Computed values

crystal & space group & case & experiment & functional & result \\
\hline
alpha-quartz SiO$_{2}$ & P3$_{1}$21 & +1.2% (0001) biaxial strain & - & PBEsol & strain perpendicular to the (0001) plane -0.139 % \\
Sr2AuSi3 & Fmmm & - & - & r2SCAN & net magnetic moment μ 0.00 μ_B/atom \\
CrI$_{2}$ & Cmc2$_{1}$ & - & ordered moment 2.95 μB (for Cr, 8 K, time-of-flight neutron powder diffraction) & r²SCAN+rVV10 & max. atomic moment 3.68 μB; μ_0M_s 0.00 T; min(E$_{non}$-FM) − E$_{FM}$ -9 meV per magnetic atom \\
HgBr & I4/mmm & - & volume 30.00 Å³/atom (diffraction) & r²SCAN+rVV10 & atomic volume 29.9 Å³/atom \\